First-principles data

According to DFT (PBEsol), a (100)-oriented surface of ordered Na0.5Li0.5C (Imm2, No. 44) (4.1 Å film) has a surface electron affinity of 0.8 eV.
According to AMSET in r2SCAN with spin-orbit coupling, La2O2Te (I4/mmm) (temperature: 300, carriers: holes, doping: 19) has a hole mobility at 300 K (AMSET) of 22 cm² V⁻¹ s⁻¹, an AMSET-predicted Seebeck coefficient α at nh = 10¹⁹ cm⁻³ and T = 300 K of 247 μV K⁻¹ and an AMSET power factor S²σ at optimal hole doping at 300 K of 11.2 μW/(cm K²).
According to PET-MAD-S 1.6 (machine-learned potential), ordered Cd0.5Hg0.5S (P-4m2, No. 115) has a lowest ω_opt(Γ) (< 0 if imaginary) of 27.54 cm⁻¹, a lattice thermal conductivity (κxx + κyy + κzz)/3 at 300 K of 1.023 W/mK, a basal-plane (⊥ c) lattice thermal conductivity at T = 300 K of 1.179 W/mK, a lattice thermal conductivity in the c direction at 300 K of 0.711 W/mK and a lattice thermal conductivity (κxx + κyy + κzz)/3 at 300 K with one isotope per element of 1.031 W/mK.
According to PET-MAD-S 1.6+D3(BJ) (machine-learned potential), ScInGaN3 (P3m1, No. 156) has a mean atomic volume of 11 Å^3/atom.
According to G0W0@r2SCAN, Tl3BSe3 (P2_1/m, No. 11) has a computed smallest vertical QP gap minus fundamental QP gap (G₀W₀ without e–h interaction) of 0.24 eV.
According to r2SCAN meta-GGA, CsCrBi2Sb (Pm, No. 6) has a theoretical density of 6.33 g/cm³, an energy above the convex hull of competing phases of 101 meV/atom, an E_coh per atom of 2.43 eV/atom and a DOS at the Fermi level of 0.49 per eV per atom.
At the Boltzmann equation in PET-MAD, on a structure that the potential relaxed and DFT didn't level, CdAu2O4 (I41/a) (temperature: 300) shows a mean phonon thermal conductivity κph at 300 K from the Peierls-Boltzmann equation with a learned interatomic potential of 6.41 W/mK, a κph at 300 K along the most thermally conductive direction, from the BTE using a machine learning potential (MLP) of 6.76 W/mK, a min. principal κL (300 K, BTE, MLIP) of 5.72 W/mK, a lattice thermal conductivity anisotropy ratio κ_max/κ_min at 300 K (BTE, machine-learned potential) of 1.18, a direction-averaged LTC in the isotopically pure limit at 300 K (MLP-based phonon BTE) of 6.46 W/mK and a mean relative phonon linewidth at 300 K (BTE, machine-learning potential) of 1.4 %.
According to vdW-DF-cx, moly disulfide (C2/m, No. 12) has a mean atomic volume of 17 Å^3/atom. When MoS2 (R3m) is measured, the volume is 17.68 Å³/atom (diffraction).
At the GFN1-xTB (tight binding) level, ordered Ge0.25Si0.75 (P3m1, No. 156) shows a me* of 0.30 m₀.
According to r2SCAN meta-GGA, Ba2BiO4 (Cmce, No. 64) has a ΔEf of -2.2 eV/atom.
According to r2SCAN+U, CoThV2O8 (I-4m2, No. 119) has a ΔEf of -2.6 eV/atom.
According to r2SCAN meta-GGA, BeAl2O4 (Pnma) has a theoretical density of 3.71 g/cm³, an energy above the convex hull of competing phases of -16 meV/atom and an E_coh per atom of 6.42 eV/atom. In experiments on BeAl2O4 (Pnma), the density is 3.76 g/cm³ (orthorhombic, theoretical density).
According to HSE06 hybrid DFT, Ge4P3H7 (R3, No. 146) has a computed minimum direct band gap of 4.12 eV.
At the r2SCAN meta-GGA level, CaNi4Zn2 (P4_2/mnm, No. 136) shows a ΔEf of -0.2 eV/atom.
At the r2SCAN meta-GGA level, zirconium(IV) oxide (Pnma, No. 62) shows a mean atomic volume of 21 Å^3/atom. Experimentally, ZrO2 (P21/c) has a volume of 11.73 Å³/atom (298 K, diffraction).
According to DFT (PBEsol), SrZn5 (P6/mmm, No. 191) has a theoretical density of 6.429 g/cm³, a mean nearest-neighbor separation of 2.700 Å, a lattice constant a of 5.443 Å, a lattice parameter c of 4.172 Å and a mean Sr-site bond distance (CN = 18) of 3.334 Å. When it is measured, a = 5.549, c = 4.283 Å (D2d).
According to r2SCAN meta-GGA, Cs8Ta7SbF48 (R-3, No. 148) has a theoretical density of 4.81 g/cm³, an energy above the convex hull of competing phases of 0 meV/atom and an E_coh per atom of 5.10 eV/atom.
At the HSE06 hybrid DFT level, trigonal GST-124 shows a computed electronic band gap of 0.5 eV.
At the PBEsol, quasi-harmonic to first order level, RhCd (Pm-3m) shows an average linear thermal expansion coefficient at 300 K (PBEsol) of 12.1 ppm/K, an average linear thermal expansion coefficient from 300 to 1000 K calculated with PBEsol of 12.6 ppm/K and a thermodynamic Gruneisen parameter γth from PBEsol at T = 300 K of 2.26.
According to DFT-LDA, SnGeSSe (Pm, No. 6) has a direction-averaged hole mass mh (harmonic mean) of 0.323 m₀.
At the GLLB-SC level, SrAs2O6 (P-31m, No. 162) (at 8 GPa) shows a computed direct gap Eg,dir of 7.087 eV.
According to r2SCAN, of the electrons alone, potassium metagallate (Ima2, No. 46) has a refraction index of 1.710 and a birefringence Δn of 0.018.
According to r2SCAN meta-GGA, ordered AlP0.75As0.25 (Amm2, No. 38) has a direction-averaged hole mass mh (harmonic mean) of 0.355 m₀.
At the DFT (PBEsol) level, AuCu3-type LuPt3 shows an electronic DOS in a window of about ±0.2 eV centered on the Fermi energy of 0.721 states/eV per atom, an orientationally averaged unscreened plasma frequency of 4.948 eV and a directionally averaged resistivity–mean free path product of 10.14 10⁻¹⁶ Ω m².
At the DFT (PBE) level, LaIr2Si2 (I4/mmm) shows a mean atomic volume of 18 Å^3/atom. In experiments on it, the volume is 17.18 Å³/atom (diffraction).
According to r2SCAN+rVV10, Ta2BO2 (P-3m1, No. 164) has a computed electronic band gap of 0.0 eV.
At the DFT (PBEsol) level, NaGe3 (Pm-3m, No. 221) shows an aggregate compressional wave velocity VP of 3.906 km s⁻¹, a S-wave velocity of the polycrystalline material of 1.878 km s⁻¹ and a Debye temperature from elastic constants of 236.0 K.
According to DFT (PBEsol), rutile rhodium(IV) oxide (at 1.5 GPa) has a bulk resistivity at room temperature of 10 μΩ·cm. Experiment gives RhO2 (P42/mnm) a resistivity of 80 μΩ cm (film, 295 K).
At the HSE06 hybrid DFT level, neutral Nb(Sb) in Li2SbNbO6 (R-3, No. 148) (40-atom cell) shows a computed widest gap in the density of states around EF of 4.172 eV and a computed gap between the highest occupied and lowest unoccupied levels of 4.172 eV.
At the r2SCAN meta-GGA level, BiScTe3 (C2/m) shows a high-frequency dielectric constant of 14.32.
According to PET-OMat-S+D3(BJ) (machine-learned potential), 2H-silver aluminium oxide has a mean atomic volume of 11 Å^3/atom. In the lab, it shows a volume of 11.09 Å³/atom (diffraction).
At the MACE-MPA-0 (machine-learned potential) level, cristobalite-like boron orthophosphate (+0.5% biaxial strain in the (110) plane) shows a mean atomic volume of 11 Å^3/atom. Experimentally, unstrained BPO4 (I-4) has a volume of 10.38 Å³/atom (diffraction).